{"formula": "BaCaPb", "sg": "Pnma, orthorhombic", "case": "electrons as charge carriers", "xc": "r2SCAN with spin–orbit coupling", "remark": "The undoped crystal's own electrons and holes change the coefficient by 10 μV/K or more up to 10¹⁹ per cm³ at 600 K and up to 10²⁰ at 900 K, and the second set's often at heavier doping and lower temperature too. Those values hang on the gap, and on giving electrons and holes the same relaxation time. r2SCAN usually makes a gap too narrow", "Seebeck coefficient at 900 K (doping 1e+18 per cm³) [μV/K]": -104, "Seebeck coefficient at 900 K (doping 1e+19 per cm³) [μV/K]": -147, "Seebeck coefficient at 900 K (doping 1e+20 per cm³) [μV/K]": -189, "Seebeck coefficient at 900 K (doping 1e+21 per cm³) [μV/K]": -100}
{"formula": "As4Hf2Pd4Ti (001) surface", "sg": "Pm, monoclinic", "case": "outermost layer half a layer of As, subsurface Pd, Pd, As and Ti", "xc": "r2SCAN", "work function [eV]": 4.83}
{"formula": "AlAuGa2Sr", "sg": "Imm2, orthorhombic", "xc": "r2SCAN", "states at Fermi level with spin-orbit coupling [per eV per atom]": 0.32}
{"formula": "Ca4NPSe", "sg": "Cmcm, orthorhombic", "xc": "HSE06 with spin–orbit coupling", "undoped carriers of each sign (900 K) [per cm³]": 1.3e+15}
{"formula": "I4/mmm In(101) on P63/mmc Ti2AlN(0001)", "xc": "r2SCAN+rVV10", "work of separation [J/m²]": 3.08, "shortest distance across [Å]": 2.83, "contact potential [eV]": -0.92}
{"formula": "F2La2LiLuO8Si2", "sg": "P2_1, monoclinic", "xc": "r2SCAN", "formation energy [eV per atom]": -3.54}
{"formula": "L21 Co2FeGa", "case": "In_Fe center, 1 out of 8", "xc": "r2SCAN", "substitution energy [eV]": 1.94}
{"formula": "AlHoNi", "sg": "P-62m, hexagonal", "xc": "r2SCAN", "reflectance (450 nm) [%]": 54, "reflectance (550 nm) [%]": 55, "reflectance (633 nm) [%]": 51, "reflectance (650 nm) [%]": 49}
{"formula": "BaMn2O9P2", "sg": "C2, monoclinic", "xc": "PBEsol", "mean linear thermal expansion at 300 K in the full quasi-harmonic approximation by PBEsol [10⁻⁶/K]": 7.0, "share of the positive part of the expansion at 300 K that modes with a negative Grüneisen parameter cancel, by PBEsol [%]": 9}
{"formula": "MgScAlO4", "sg": "Imma", "xc": "LDA", "remark": "doubtful: it includes the strain energy of another functional's geometry", "formation energy [eV per atom]": -3.54}
{"formula": "IrCu3Zn4", "sg": "Pmma", "xc": "r2SCAN", "volume [Å³ per atom]": 12.8}
{"formula": "2D heterostructure platinum ditelluride/PtSTe", "xc": "r2SCAN+rVV10 with HSE06 band edges", "electron barrier from the lower sheet into the upper [eV]": -0.0766}
{"formula": "AlGaIn2N4", "sg": "Imm2, orthorhombic", "case": "(001) in-plane biaxial strain of +2%", "xc": "HSE06", "theoretical smallest direct gap [eV]": 1.725, "energy relative to the unstrained cell [meV/atom]": 5.978, "mean in-plane stress, positive in tension [GPa]": 3.593}
{"formula": "AgCaS3Sc", "sg": "P2_1/m, monoclinic", "case": "Ca_Ag center, in the growth environment that most promotes this defect", "xc": "r2SCAN with HSE06 band edges", "formation energy with Fermi level at valence band top (charge +1) [eV]": 1.42, "formation energy with Fermi level at valence band top (charge 0) [eV]": 2.96}
{"formula": "Y3Pt4In4", "sg": "Immm", "xc": "r2SCAN", "colour CIELAB (L*)": 76, "colour CIELAB (a*)": 1, "colour CIELAB (b*)": -1, "colour CIELAB (C*)": 1}
{"formula": "Mg2MoO6W", "sg": "P2_1/c, monoclinic", "xc": "r2SCAN+U shifted to the HSE06 gap", "refractive index at long wavelengths": 2.32, "electronic permittivity": 5.38, "refractive index at 589 nm": 2.69, "birefringence at long wavelengths": 0.194, "birefringence at 589 nm": 0.651, "onset of direct absorption at 1 per μm [eV]": 1.76}
{"formula": "Ga3Sc", "sg": "Fm-3m, cubic", "experimental value": "Ga3Sc (Pm-3m): volume = 17.17 Å³/atom (diffraction)", "xc": "r2SCAN+SOC", "volume [Å³ per atom]": 18.2}
{"formula": "BeO3Sr2", "sg": "C2/c, monoclinic", "xc": "r2SCAN+rVV10", "bulk modulus [GPa]": 90}
{"formula": "C32H30CoN2O10", "sg": "P-1, triclinic", "xc": "r2SCAN+rVV10", "electrons per atom (filled shells, N 2p)": 3.4, "band centre from the valence band top (filled shells, N 2p) [eV]": -5.08, "electrons per atom (filled shells, H 1s)": 0.6, "band centre from the valence band top (filled shells, H 1s) [eV]": -6.63, "electrons per atom (filled shells, Co 3d)": 7.2, "band centre from the valence band top (filled shells, Co 3d) [eV]": -1.79}
{"formula": "RbK3Np2Se6", "sg": "C2/m", "xc": "r2SCAN+rVV10", "distance to the next valence band of its spin [eV]": 0.02}
{"formula": "Ga4Ti5", "sg": "P6_3/mcm, hexagonal", "case": "V_Ga[0] center, 2b position, fractional coordinates (0, 0, 0), gallium-rich conditions", "xc": "r2SCAN", "formation energy [eV]": 1.08}
{"formula": "TlBiCoF6", "sg": "P3", "xc": "HSE06", "sizes of the largest moments within atomic spheres (Co) [μB]": 2.65}
{"formula": "In3Sc5Sr", "sg": "P6_3/mcm, hexagonal", "xc": "r2SCAN", "resistivity times mean free path along worst axis [×10⁻¹⁶ Ω m²]": 45.8, "spin polarisation of current [%]": 10}
{"formula": "Ba2P2Si", "sg": "P2_1/c, monoclinic", "xc": "HSE06", "theoretical least direct gap [eV]": 1.13, "theoretical band gap with spin-orbit coupling [eV]": 0.80}
{"formula": "Mg2SnSiAs4", "sg": "I-4", "case": "As vacancy", "xc": "HSE06", "transition level above valence band (+1/0) [eV]": 0.88, "transition level below conduction band (+1/0) [eV]": 1.01, "transition level above valence band (0/-1) [eV]": 1.10, "transition level below conduction band (0/-1) [eV]": 0.79}
{"formula": "AlMgZn2", "sg": "Cmcm, orthorhombic", "xc": "r2SCAN", "plasma frequency [eV]": 5.89, "rms Fermi velocity [×10⁵ m/s]": 11.0, "resistivity times mean free path [×10⁻¹⁶ Ω m²]": 16.6, "lowest plasma frequency [eV]": 4.74, "highest plasma frequency [eV]": 7.16, "resistivity times mean free path along best axis [×10⁻¹⁶ Ω m²]": 11.5}
{"formula": "Br2CrFIn", "sg": "P4/mmm, tetragonal", "xc": "r2SCAN+U+rVV10", "nearest neighbours (Cr–F) [Å]": 1.95, "nearest neighbours (Cr–Br) [Å]": 2.73, "nearest neighbours (In–Br) [Å]": 3.36}
{"formula": "Al2Si2Yb", "sg": "P-3m1, trigonal", "case": "H_i[0] center, 30-atom cell, μ_i = μ_i(pure element)", "xc": "r2SCAN+SOC", "remark": "doubtful: it includes the strain energy of another functional's geometry", "formation energy [eV]": 0.53}
{"formula": "MgAg/F-terminated diamond(111) contact", "xc": "r2SCAN", "interface energy [J/m²]": -4.79}
{"formula": "junction between gallium phosphide and AlAsP (P content 93.75%) grown on GaP(001)", "xc": "HSE06 with spin–orbit coupling", "electron barrier from the first layer into the second [eV]": -0.613, "hole barrier from the first layer into the second [eV]": 0.530, "theoretical first layer's gap [eV]": 2.22, "theoretical second layer's gap [eV]": 2.14}
{"formula": "Ba2MgP2", "sg": "Cmc2_1, orthorhombic", "xc": "GW (G0W0@r2SCAN)", "theoretical least direct gap [eV]": 2.00, "quasiparticle weight at valence top": 0.75, "quasiparticle weight at conduction bottom": 0.78, "theoretical band gap with spin-orbit coupling [eV]": 1.78, "theoretical least direct gap with spin-orbit coupling [eV]": 1.99}
{"formula": "monoclinic zirconia", "sg": "P2_1/c, monoclinic", "case": "Cu_i center", "xc": "r2SCAN with HSE06 band edges", "remark": "further charges may be stable", "zero phonon line (electron capture at charge +2) [eV]": 2.84, "relaxation energy (electron capture at charge +2) [eV]": 1.24, "mean phonon energy (electron capture at charge +2) [meV]": 53, "classical barrier to nonradiative capture (electron capture at charge +2) [eV]": 0.52, "emission peak if radiative (electron capture at charge +2) [eV]": 1.60, "emission width at 300 K (electron capture at charge +2) [eV]": 0.69}